DFT results

| Crystal | Symmetry | System | observed | Theory | Remark | Net moment [μB per atom] |
|---|---|---|---|---|---|---|
| Cu2CrGaO4 | P-3m1 | uud spin arrangement | - | r2SCAN | - | 0.12 |
| MoRuIrO6 | P3m1 | - | - | HSE06 | - | 0.21 |
| CrCo2 | Immm | - | - | PBEsol | - | 0.30 |
| MgAl2TiO6 | R-3 | - | - | r2SCAN | - | 0.00 |
| HoPd5Al2 | I4/mmm | - | - | r2SCAN | 4f moments left out | 0.00 |
| Ba2CrO3F(100) surface | P4/nmm | thickness t = 5.9 Å | - | PBEsol | - | 0.43 |
| Cs2KCoF6 | Fm-3m | - | - | SCAN | - | 0.40 |
| Zn4B6O13 | I-43m | - | - | r2SCAN | - | 0.00 |
| TaNiCo4 | F-43m | on the lattice of TaIrCo4 | - | optB88-vdW | - | 0.69 |
| Ag4(SO4)Te | P2_13 | - | - | r²SCAN+rVV10 | - | 0.00 |
| HfNi2B2 | I4/mmm | - | - | r2SCAN | - | 0.00 |
| GdYbCd2 | Fm-3m | - | - | r2SCAN | - | 0.00 |
| CrCo | Pm-3m | in the CrAl lattice | - | HSE06 | - | 0.93 |
| CrHfAs2 | P-3m1 | ε_biax = +2% in the (0001) plane | - | r²SCAN+SOC | - | 0.00 |
| TiNbCo4 | F-43m | 1 + 1 superlattice | - | MN15-L | doubtful | 0.61 |
| Mg14ZnVO16 | P4/mmm | - | - | r²SCAN+U | - | 0.00 |
| A15 Cr3Ga | - | - | - | optB86b-vdW | - | 0.00 |
| Rh2Al2Bi | P-3m1 | - | - | r²SCAN+rVV10 | - | 0.00 |
| Hf2Mn2Al3 | P6/mmm | - | - | PBEsol | not the ground state | 0.61 |
| dicobalt boride | I4/mcm | - | net moment 0.54 μB/atom (at a low temperature, by magnetometry, on a single crystal) | HSEsol | - | 0.96 |
| MgVCl6 | R-3 | - | - | GAM | - | 0.12 |
| MgPt6Al | Fm-3m | - | - | r2SCAN | - | 0.00 |
| ZnAlSiSb3 | Cm | - | - | r²SCAN+rVV10 | - | 0.00 |
| MgCoIrSn | F-43m | in the MgRuIrSn lattice | - | optB86b-vdW+SOC | - | 0.10 |
| omeiite (OsAs2) | - | - | - | r2SCAN | - | 0.00 |
| Ti5CrIr4 | P4/mmm | - | - | r2SCAN | - | 0.00 |
| Cu2NiPSe4 | P1 | - | - | r2SCAN | - | 0.00 |
| Sr2Ti2As2OF2 | I4/mmm | - | - | r2SCAN | - | 0.00 |
| Mn6Fe7 | I4/mmm | - | - | r2SCAN | - | 0.14 |
| Ta2Ru3Cd | P4/mmm | - | - | r2SCAN | - | 0.00 |
| PbMn4Se2Te3 | I-4m2 | - | - | PBEsol | - | 1.94 |
| Ni7CuN2 | P4/mmm | in the Mn7CuN2 lattice | - | PBEsol | - | 0.20 |